Computed values

## tetragonal IrPd (No. 123)
PET-OMAD-S (machine-learned potential) results
mean linear thermal expansion coefficient at 300 K: 10.26 10⁻⁶/K
mean Grüneisen parameter at 300 K: 3.055
heat capacity at constant pressure at 300 K: 48.92 J/(mol K)
entropy at 298.15 K: 69.70 J/(mol K)

## B2 ScRu (No. 221)
PET-OMAD-S (machine-learned potential) results
mean linear thermal expansion coefficient at 300 K: 8.963 10⁻⁶/K
mean Grüneisen parameter at 300 K: 1.550
heat capacity at constant pressure at 300 K: 47.28 J/(mol K)
entropy at 298.15 K: 62.32 J/(mol K)

## zinc-blende gallium monoarsenide (GaAs)
PET-OMAD-S (machine-learned potential) results
mean linear thermal expansion coefficient at 300 K: 6.407 10⁻⁶/K
mean Grüneisen parameter at 300 K: 0.716
heat capacity at constant pressure at 300 K: 46.88 J/(mol K)
entropy at 298.15 K: 67.52 J/(mol K)
experiment: linear thermal expansion coefficient = 6 10⁻⁶/K (approximate), Grüneisen parameter = 0.72 (298 K), heat capacity = 46.2 J/(mol K) (298.15 K, evaluated compilation), standard entropy = 64.2 J/(mol K) (zincblende, 298.15 K)

## rock-salt caesium hydride (CsH)
PBEsol results
remark: doubtful
mean linear thermal expansion coefficient at 300 K: 35.99 10⁻⁶/K
mean Grüneisen parameter at 300 K: 1.019
heat capacity at constant pressure at 300 K: 41.38 J/(mol K)
entropy at 298.15 K: 72.18 J/(mol K)
experiment: heat capacity = 40.6 J/(mol K) (298 K)